DFT results

Q: What does r2SCAN give for La5Mg4Al (space group P4/mmm)?
A: The average atomic basin volume of lanthanum from Bader analysis is 31.2 Å^3, the average atomic basin volume of magnesium from Bader analysis is 29.6 Å^3 and the average atomic basin volume of aluminum from Bader analysis is 33.6 Å^3.

Task: estimate the r2SCAN result for Mg4La2Zn3Hg (space group No. 38).
Answer: volume per atom 24 Å^3/atom

Q: What does r2SCAN give for TiZn4 (space group Imma)?
A: The elastic constant C44 is 29.1 GPa, the elastic constant C55 is 67.8 GPa and the elastic constant C66 is 41.7 GPa.

Q: What does r2SCAN give for theta-alumina (space group No. 12)?
A: The average static dielectric constant is 8.2, the average polar phonon energy is 99 meV and the average phonon energy is 62 meV.
Experimentally, Al2O3 (phase not stated) has a static permittivity of 9 (at 0.1 GHz).

Task: estimate the r2SCAN result for Ir2ZnB (space group No. 63).
Answer: mean Bader effective charge QB of Ir -0.43 e, mean Bader effective charge QB of Zn 0.58 e and mean Bader effective charge QB of B 0.29 e

Task: estimate the r2SCAN result for I on the Cl site (next to 5 Ag and 1 Na) in NaAg2Cl3 (space group No. 139) (1 in 15).
Answer: length of lattice vector a 3.958 Å, c-axis lattice parameter 16.93 Å, mean dopant–neighbour distance over the 6 closest atoms 2.942 Å and per-atom volume change ΔV/V0 2.714 %

Task: estimate the r²SCAN shifted to the HSE06 gap result for CsZn4P3 (space group No. 123).
Answer: static refractive index n(0) 2.95, electronic part of the relative permittivity (εel) 8.69, n(589 nm) 3.27, birefringence in the long-wavelength limit 0.132, double refraction for 589 nm light 0.139 and direct absorption onset at α = 1 μm⁻¹ 2.25 eV

Q: What does r²SCAN+rVV10 give for tetraarsenic trisulfide (space group No. 160)?
A: The density is 3.63 g/cm3, the decomposition energy ΔEd (compound minus competing phases) is 15 meV per atom and the cohesive energy is 3.19 eV atom⁻¹.
Experimentally, As4S3 (dimorphite (II), Pnma) has a density of 3.6 g/cm³ (synthetic).

Q: What does r2SCAN give for CsNa2NbO4 (space group I-42m)?
A: The electric field gradient (EFG) Vzz at oxygen nuclei is -1.16 ×10²¹ V/m², the asymmetry parameter η of the O EFG tensor is 0.50, the absolute value of eQV_zz/h at the oxygen nucleus is 0.720 MHz and the highest nuclear quadrupole resonance frequency of oxygen is 0.207 MHz.

Q: What does r2SCAN give for AgScSeS (space group No. 160)?
A: The electronic part of the relative permittivity (εel) is 8.02, the ionic dielectric constant is 8.62, the real part of the refractive index is 2.83, the birefringence is 0.017, the below-gap reflectance is 0.229 and the electronic polarizability is 15.0 Å³ per formula unit.

Q: What does r2SCAN give for Ba2Hg3Sn (space group No. 8)?
A: The density of states at the Fermi energy is 0.45 per eV per atom.

Q: What does PBEsol+SOC give for MgRuAl (space group No. 47)?
A: The magnetization M is 0.1 μ_B/atom.

Task: estimate the r²SCAN+rVV10 result for tetraarsenic tetraselenide (space group No. 14).
Answer: density 4.75 g/cm3, decomposition energy ΔEd (compound minus competing phases) 5 meV per atom and cohesive energy 2.99 eV atom⁻¹
Experimentally, As4Se4 (P21/c) has a density of 4.811 g/cm³ (monoclinic).

Task: estimate the HSE06 result for SrZrN2 (space group No. 166) (+2.4% biaxial strain in the (0001) plane).
Answer: calculated smallest direct gap 1.723 eV, strain energy Es 19.29 meV per atom and mean in-plane stress σ∥ (positive = tensile) 8.678 GPa

Task: estimate the r2SCAN result for RbKBr2F2 (space group No. 63) (-1.5% biaxial strain in the (100) plane).
Answer: static dielectric constant 8

Q: What does HSE06 give for a Sr antisite on the Cu site in SrCuScS3 (space group No. 63)?
A: The (0/+1) CTL above the VBM is 1.85 eV and the (0/+1) CTL below the CBM is 0.04 eV.

Task: estimate the r²SCAN+rVV10 result for Te6O11Br2 (space group No. 63).
Answer: splitting of the top two valence bands 0.00 eV

Q: What does r2SCAN give for Zr6AlAs2 (space group P-62m)?
A: The formation energy is -0.8 eV atom⁻¹.

Task: estimate the PET-MAD-S 1.6 (machine-learned potential) result for SiGe (space group No. 12) (at 2 GPa) (remark: without LO-TO splitting).
Answer: ω_max(Γ) 495 1/cm
When Si0.5Ge0.5 (diamond-type random alloy, Fd-3m) is measured, the highest zone-centre phonon is 490 cm⁻¹ (film, 300 K, Raman scattering).

Q: What does r²SCAN with HSE06 band edges give for N on the O site in AgBiCr2O8 (space group No. 82) (site 8g at 0.13 0.74 0.83) (remark: By its imaginary polar vibration the perfect crystal would distort at 0 K, and these numbers are for the undistorted form)?
A: The free-to-bound emission linewidth at 300 K (electron capture in charge state 0) is 0.47 eV.

Task: estimate the r2SCAN result for the (101) surface of Y5MgZn4 (space group P4/mmm) (ending in YZn over YZn and YMg).
Answer: outward relaxation of surface Y atoms relative to the slab center -0.13 Å and outward relaxation of surface Zn atoms relative to the slab center -0.11 Å

Task: estimate the r²SCAN with HSE06 band edges result for Cu on the Mg site in anti-bixbyite magnesium phosphide.
Answer: free-to-bound emission linewidth at 300 K (electron capture in charge state 0) 0.29 eV

Task: estimate the r2SCAN result for lead bismuth oxyiodide (space group No. 107).
Answer: energy above the ground-state hull 17 meV per atom, cohesive energy 3.62 eV atom⁻¹, density 8.42 g/cm3 and SOC-corrected formation energy -1.057 eV atom⁻¹

Task: estimate the r²SCAN with HSE06 band edges result for Sr vacancy in SrCa3Hf4O12 (space group Pm) (remark: further charges may be stable).
Answer: free-to-bound emission linewidth at 300 K (electron capture in charge state -1) 0.69 eV

Task: estimate the r²SCAN+rVV10 and r²SCAN result for Sr4BiSbO (space group No. 63).
Answer: strongest infrared line wavenumber 298 1/cm, infrared intensity IIR of the strongest IR-active phonon 741 km/mol, IR intensity summed over all modes 2930 km/mol and highest longitudinal-optic (LO) polar mode frequency 337 1/cm

Task: estimate the r²SCAN + SOC result for electrons in the conduction band of Ga2SbP (space group No. 122).
Answer: S at carrier concentration 1e+18 cm⁻³ and T = 600 K -581 μV K⁻¹, S at carrier concentration 1e+19 cm⁻³ and T = 600 K -385 μV K⁻¹, S at carrier concentration 1e+20 cm⁻³ and T = 600 K -204 μV K⁻¹ and S at carrier concentration 1e+21 cm⁻³ and T = 600 K -85 μV K⁻¹

Task: estimate the MS0 result for Sn2PbSi5 (space group No. 35).
Answer: volume per atom 25 Å^3/atom

Task: estimate the r2SCAN result for LaRh2Ga2 (space group P4/nmm).
Answer: calculated E_gap 0.0 eV

Q: What does r²SCAN+rVV10 give for R-3c AlF3(0001) on Pbcm PbO(100)?
A: The interface separation energy is 0.16 J/m², the shortest interatomic distance across the interface is 3.24 Å and the interfacial dipole shift is 0.12 eV.

Q: What does MACE-MPA-0 (a learned potential that was trained on PBE), at its own relaxed structure and not DFT's give for B2 ScRh (space group Pm-3m)?
A: The formation energy is -1.0 eV atom⁻¹.
Experimentally, it has a formation enthalpy of -189 kJ/mol.

Task: estimate the r²SCAN+D3(BJ) result for Sc2ZnSnO6 (space group No. 146).
Answer: static dielectric constant 16

Task: estimate the HSE06 result for AgZn2AlS4(101) surface (space group No. 121) (terminated by a half layer of Ag over S, from the bulk band edges).
Answer: VBM depth below vacuum 6.7 eV